formula  space group  functional  average volume per atom [Å^3/atom]  experimental value
SrMgF4  P21  SCAN  13  volume = 13.20 Å³/atom (150 K, diffraction)
C1 Hf1 N1 Zr1  P-6m2  PET-MAD-S 1.6 (machine-learned potential)  12  -
Ag2SbAsS4  Imma  r2SCAN  20  -
O4 Ti2 V1  P4122  r2SCAN+U  11  -